a Ru (101̄1)/ScAl₃N₄ (010) [wurtzite (11-20)] stack was studied in r2SCAN+rVV10, where its shortest interfacial contact distance equals 2.11 Å and its interfacial dipole shift equals 1.53 eV.
Within PET-OMat-S (machine-learned potential), Al₂B₂P₃As (P3m1) ([0001]–[112̄0] shear strain: +3%) is found to have a lowest optical-branch frequency at the BZ center (negative for an imaginary mode) of 63.08 cm^-1.
ZrTa₃W₄ (Im3̄m) was studied in r2SCAN, where its mass per unit volume equals 16.53 g/cc, its formation energy with respect to competing phases equals 134 meV/atom, its energy of cohesion equals 7.65 eV per atom and its density of states at the Fermi energy equals 0.96 per eV per atom.
PdTeO₄ (P2₁/c) was studied in r2SCAN, where its ⟨q_Bader⟩(Pd) equals 1.21 e, its ⟨q_Bader⟩(Te) equals 3.32 e and its ⟨q_Bader⟩(O) equals -1.13 e.
Gd on Cs's site in Cs3Al2Sb3 (P21/m) (site 2e at 0.96 0.25 0.6) was studied in r2SCAN+rVV10 with HSE06 band edges, where its E_ZPL (electron capture, initial charge +2) equals 0.75 eV, its E_rel (e⁻ capture at q = +2) equals 0.21 eV, its mean phonon energy ħω for electron capture at q = +2 equals 16 meV and its emission peak energy for radiative electron capture in charge state +2 equals 0.55 eV.
Cr3Se2S2 (C2/m) was studied in r2SCAN, where its shortest Cr–S distance equals 2.39 Å and its shortest Cr–Se distance equals 2.59 Å.
Within r2SCAN, LiAmTi₂O₆ (Pmc2₁) is found to have a magnetization M of 0.00 μB per atom.
In experiments on unstrained ZnGeAs2 (I-42d), the volume is 22.40 Å³/atom (diffraction). chalcopyrite ZnGeAs2 (I-42d) (+1.6% uniaxial strain along [100]) was studied in HSE06, where its volume per atom equals 22.9 Å3/atom.
La₂Ir₂In₃ (C2/m) was studied in r2SCAN, where its reflectivity (450 nm) equals 49 %, its reflectivity (550 nm) equals 49 %, its reflectivity (633 nm) equals 49 % and its reflectivity (650 nm) equals 50 %.
Within r2SCAN, Sr₂Mg₂Au₂Si₃Ge (C2) is found to have a unit-cell edge length a of 6.154 Å, a b of 10.96 Å, a cell length c of 6.155 Å, a mass per unit volume of 6.196 g/cc, a mean nearest-neighbour (NN) spacing of 2.669 Å and a lattice angle β of the conventional cell of 90.69 °.
Within r2SCAN, Ca₂YScS₄ (P2/m) is found to have a Fermi-level DOS projected onto Ca 3d orbitals (per eV per Ca atom) of 0.27, a Fermi-level DOS projected onto Y 4d orbitals (per eV per Y atom) of 0.76, a Fermi-level DOS projected onto Sc 3d orbitals (per eV per Sc atom) of 1.33 and a Fermi-level DOS projected onto S 3p orbitals (per eV per S atom) of 0.056.
F-43m AlP(100) on Pnma Na2S5(011) was studied in r2SCAN+rVV10, where its interfacial work of separation equals 1.11 J m⁻², its shortest interfacial contact distance equals 2.11 Å and its interfacial dipole shift equals 0.219 eV.
BaCaGa₄O₈ (Imm2) was studied in r2SCAN, where its shortest Ga–O distance equals 1.84 Å, its shortest Ca–O distance equals 2.38 Å and its shortest Ba–O distance equals 2.75 Å.
Within PBEsol, an As dopant on a S site (As_S) (site 2 of 3) in Rb₂Ag₄S₃ (C2/m) (1 out of 12) is found to have a ΔE_sub of 1.54 eV.
Within HSE06, a vanadium-on-Mg antisite defect in CuMgVO₄ (Cmcm) (remark: further charges may be stable) is found to have a charge-state transition level (+/0) referenced to the VBM of 1.49 eV, a charge-state transition level (+/0) under the CBM of 1.15 eV, a charge-state transition level (0/-) referenced to the VBM of 2.41 eV and a charge-state transition level (0/-) under the CBM of 0.23 eV.
Nb₂Fe₃Sn₂ (R3m) was studied in AM05, where its volume per atom equals 15.3 Å3/atom.
Recoil-free γ-ray resonance absorption by iridium-193 in Hf₂RhIr (Cmcm) was studied in r2SCAN, where its Ir isomer shift relative to Ir metal equals 2.30 mm/s.
Within r2SCAN, Ta₈Nb₂Au (C2/m) is found to have a ρλ along the worst axis of 16.9 ×10⁻¹⁶ Ω m².
half-Heusler MgNiBi was studied in r2SCAN, where its electron-phonon coupling parameter λep equals 0.29, its share of the total EPC constant due to the three lowest-frequency phonon branches equals 41 %, its superconducting Tc equals 0.00 K, its anisotropic superconducting transition temperature equals 0.00 K, its Sommerfeld constant γ including the electron-phonon factor (1 + λ) equals 4.3 mJ/(K² mol of formula units) and its DOS at EF summed over both spin channels equals 0.47 per eV per atom.
Within r2SCAN+rVV10, (Al₂O₃)₀.₈(Li₂O)₀.₂ glass (remark: a learned potential made the glass) is found to have an average Al Born effective charge Z* of 2.67 e, an average Li Born effective charge Z* of 1.05 e and an average O Born effective charge Z* of -1.81 e.
CrPd₉Zn₂ (P4/mmm) was studied in r2SCAN, where its density of electronic states at εF equals 1.04 per eV per atom.
Within HSE06, Zr₆PtIn (Pm3̄) is found to have a bulk modulus B0 of 115 GPa.
Within r2SCAN + SOC, CB electrons in beryllium ammonium phosphate (Pna2₁) is found to have a Seebeck coefficient at 600 K and a carrier concentration of 1e+18 cm⁻³ of -504 μV K⁻¹, a Seebeck coefficient at 600 K and a carrier concentration of 1e+19 cm⁻³ of -308 μV K⁻¹ and a Seebeck coefficient at 600 K and a carrier concentration of 1e+20 cm⁻³ of -131 μV K⁻¹.
RbCsMgBrCl₃ (I4mm) was studied in PBEsol, where its volume per atom equals 30.5 Å3/atom.